DFT results

r2SCAN predicts that Sr<sub>8</sub>Ni [#225] has a bulk modulus of 13 GPa.
r2SCAN gives LaInO<sub>3</sub> [#185] a bulk modulus of 140 GPa.
MACE-MPA-0 (machine-learned potential) gives MgMnZn<sub>2</sub>N [#123] (remark: not the ground state) a bulk modulus of 83 GPa.
HSEsol predicts that BIBO (BiB<sub>3</sub>O<sub>6</sub>) has a bulk modulus of 51 GPa. When it is measured, the bulk modulus is 38 GPa (high-pressure powder XRD).
r2SCAN gives V<sub>2</sub>Mo<sub>3</sub>Ru [#141] a bulk modulus of 259 GPa.
r2SCAN predicts that La2Co2In [Cmmm] has a bulk modulus of 58 GPa.
r2SCAN predicts that chalcopyrite AgAlSe2 [I-42d] has a bulk modulus of 59 GPa.
r2SCAN predicts that PdCd [P4/mmm] has a bulk modulus of 129 GPa.